InAsO4 (space group I41/amd) / DFT (r2SCAN) / C_V at 50 K: 18.0 J/(mol K) / C_V at 100 K: 51.0 J/(mol K) / C_V at 200 K: 89.4 J/(mol K) / C_V at 298 K: 110.4 J/(mol K) / C_V at 600 K: 135.6 J/(mol K) / C_V at 1000 K: 144.0 J/(mol K) [observed: InAsO4 (phase not stated): heat capacity = 119.32 J/(mol K) (298 K)]
infinite-layer LaNiO₂ / r2SCAN+U / C_V at 50 K: 19.2 J/(mol K) / C_V at 100 K: 46.4 J/(mol K) / C_V at 200 K: 74.8 J/(mol K) / C_V at 298 K: 86.4 J/(mol K) / C_V at 600 K: 96.0 J/(mol K) / C_V at 1000 K: 98.4 J/(mol K)
HgCdTe2 (space group P-4m2) / r2SCAN+rVV10 / C_V at 50 K: 57.2 J/(mol K) / C_V at 100 K: 83.6 J/(mol K) / C_V at 200 K: 95.2 J/(mol K) / C_V at 298 K: 97.6 J/(mol K) / C_V at 600 K: 99.2 J/(mol K) / C_V at 1000 K: 99.6 J/(mol K)
MnP2O6 (space group C2/c) / r2SCAN+U / C_V at 50 K: 21.6 J/(mol K) / C_V at 100 K: 56.7 J/(mol K) / C_V at 200 K: 109.8 J/(mol K) / C_V at 298 K: 143.1 J/(mol K) / C_V at 600 K: 190.8 J/(mol K) / C_V at 1000 K: 210.6 J/(mol K)
Bi2 Cu1 Zr6 (space group P6̄2m) / DFT (r2SCAN) / C_V at 50 K: 77.4 J/(mol K) / C_V at 100 K: 160.2 J/(mol K) / C_V at 200 K: 205.2 J/(mol K) / C_V at 298 K: 215.1 J/(mol K) / C_V at 600 K: 222.3 J/(mol K) / C_V at 1000 K: 223.2 J/(mol K)
NiF3 (space group R-3) / r2SCAN+U / C_V at 50 K: 9.6 J/(mol K) / C_V at 100 K: 31.6 J/(mol K) / C_V at 200 K: 63.2 J/(mol K) / C_V at 298 K: 78.8 J/(mol K) / C_V at 600 K: 93.6 J/(mol K) / C_V at 1000 K: 97.6 J/(mol K)
nickelaustinite (CaNi(AsO₄)(OH)) / r2SCAN+U / C_V at 50 K: 19.8 J/(mol K) / C_V at 100 K: 63.0 J/(mol K) / C_V at 200 K: 121.5 J/(mol K) / C_V at 298 K: 153.9 J/(mol K) / C_V at 600 K: 194.4 J/(mol K) / C_V at 1000 K: 208.8 J/(mol K)
Ba4 Fe2 I5 S4 (space group I4/m) / r2SCAN+rVV10 / C_V at 50 K: 188 J/(mol K) / C_V at 100 K: 276 J/(mol K) / C_V at 200 K: 336 J/(mol K) / C_V at 298 K: 356 J/(mol K) / C_V at 600 K: 369 J/(mol K) / C_V at 1000 K: 372 J/(mol K)
Mn1 O7 Te1 V2 (space group P1̄) / r2SCAN+U / C_V at 50 K: 30 J/(mol K) / C_V at 100 K: 84 J/(mol K) / C_V at 200 K: 162 J/(mol K) / C_V at 298 K: 205 J/(mol K) / C_V at 600 K: 252 J/(mol K) / C_V at 1000 K: 266 J/(mol K)
Ca2 Fe2 O5 (space group Pnma) / r2SCAN+U / C_V at 50 K: 22.5 J/(mol K) / C_V at 100 K: 73.8 J/(mol K) / C_V at 200 K: 145.8 J/(mol K) / C_V at 298 K: 179.1 J/(mol K) / C_V at 600 K: 210.6 J/(mol K) / C_V at 1000 K: 219.6 J/(mol K) [observed: heat capacity = 46.19 cal/(mol K) (298 K)]
Li3 O4 Ta1 (space group C2/m) / DFT (r2SCAN) / C_V at 50 K: 14.4 J/(mol K) / C_V at 100 K: 48.8 J/(mol K) / C_V at 200 K: 114.4 J/(mol K) / C_V at 298 K: 149.6 J/(mol K) / C_V at 600 K: 184.0 J/(mol K) / C_V at 1000 K: 193.6 J/(mol K)
O12 Se1 Y6 (space group R3̄) / DFT (r2SCAN) / C_V at 50 K: 44 J/(mol K) / C_V at 100 K: 141 J/(mol K) / C_V at 200 K: 291 J/(mol K) / C_V at 298 K: 369 J/(mol K) / C_V at 600 K: 443 J/(mol K) / C_V at 1000 K: 462 J/(mol K)
Ba4 Sb4 Sn1 (space group P4₂/nmc) / r2SCAN+rVV10 / C_V at 50 K: 139.5 J/(mol K) / C_V at 100 K: 194.4 J/(mol K) / C_V at 200 K: 216.0 J/(mol K) / C_V at 298 K: 220.5 J/(mol K) / C_V at 600 K: 223.2 J/(mol K) / C_V at 1000 K: 224.1 J/(mol K)
Fe3 O10 P2 (space group P2₁/c) / r2SCAN+U / C_V at 50 K: 33 J/(mol K) / C_V at 100 K: 98 J/(mol K) / C_V at 200 K: 196 J/(mol K) / C_V at 298 K: 253 J/(mol K) / C_V at 600 K: 328 J/(mol K) / C_V at 1000 K: 356 J/(mol K)
Cr1 S8 V4 (space group P6₃/mmc) / DFT (r2SCAN) / C_V at 50 K: 27 J/(mol K) / C_V at 100 K: 109 J/(mol K) / C_V at 200 K: 229 J/(mol K) / C_V at 298 K: 276 J/(mol K) / C_V at 600 K: 311 J/(mol K) / C_V at 1000 K: 320 J/(mol K)
N2 Sc1 Ti1 (space group R3̄m) / DFT (r2SCAN) / C_V at 50 K: 3.2 J/(mol K) / C_V at 100 K: 19.6 J/(mol K) / C_V at 200 K: 54.0 J/(mol K) / C_V at 298 K: 73.2 J/(mol K) / C_V at 600 K: 92.0 J/(mol K) / C_V at 1000 K: 96.8 J/(mol K)
WOBr4 (space group I4) / r2SCAN+rVV10 / C_V at 50 K: 59.4 J/(mol K) / C_V at 100 K: 97.2 J/(mol K) / C_V at 200 K: 126.0 J/(mol K) / C_V at 298 K: 135.6 J/(mol K) / C_V at 600 K: 145.2 J/(mol K) / C_V at 1000 K: 148.2 J/(mol K)
beta-CdP₂ (space group P4₃2₁2) / DFT (r2SCAN) / C_V at 50 K: 19.8 J/(mol K) / C_V at 100 K: 36.9 J/(mol K) / C_V at 200 K: 57.3 J/(mol K) / C_V at 298 K: 65.7 J/(mol K) / C_V at 600 K: 72.3 J/(mol K) / C_V at 1000 K: 73.8 J/(mol K) [observed: heat capacity = 68.19 J/(mol K) (300 K)]
Nd1 O19 Ta7 (space group P6̄c2) / DFT (r2SCAN) / C_V at 50 K: 81 J/(mol K) / C_V at 100 K: 211 J/(mol K) / C_V at 200 K: 400 J/(mol K) / C_V at 298 K: 502 J/(mol K) / C_V at 600 K: 618 J/(mol K) / C_V at 1000 K: 651 J/(mol K)
Pt1 Ti3 (space group Pm3̄n) / DFT (r2SCAN) / C_V at 50 K: 23.2 J/(mol K) / C_V at 100 K: 59.2 J/(mol K) / C_V at 200 K: 85.6 J/(mol K) / C_V at 298 K: 93.2 J/(mol K) / C_V at 600 K: 98.0 J/(mol K) / C_V at 1000 K: 99.2 J/(mol K)
SrMgCo(PO4)2 (space group P-1) / r2SCAN+U / C_V at 50 K: 34 J/(mol K) / C_V at 100 K: 92 J/(mol K) / C_V at 200 K: 173 J/(mol K) / C_V at 298 K: 220 J/(mol K) / C_V at 600 K: 285 J/(mol K) / C_V at 1000 K: 308 J/(mol K)
La3YO6 (space group R-3) / DFT (r2SCAN) / C_V at 50 K: 38 J/(mol K) / C_V at 100 K: 103 J/(mol K) / C_V at 200 K: 181 J/(mol K) / C_V at 298 K: 213 J/(mol K) / C_V at 600 K: 239 J/(mol K) / C_V at 1000 K: 246 J/(mol K)
Cu2 O2 S1 Te1 Y2 (space group P4mm) / DFT (r2SCAN) / C_V at 50 K: 59.2 J/(mol K) / C_V at 100 K: 111.2 J/(mol K) / C_V at 200 K: 158.4 J/(mol K) / C_V at 298 K: 177.6 J/(mol K) / C_V at 600 K: 193.6 J/(mol K) / C_V at 1000 K: 197.6 J/(mol K)
ordered CdSn₀.₅Si₀.₅As₂ (space group I4̄2m) / r2SCAN+rVV10 / C_V at 50 K: 34.8 J/(mol K) / C_V at 100 K: 63.6 J/(mol K) / C_V at 200 K: 86.4 J/(mol K) / C_V at 298 K: 93.2 J/(mol K) / C_V at 600 K: 98.0 J/(mol K) / C_V at 1000 K: 99.2 J/(mol K)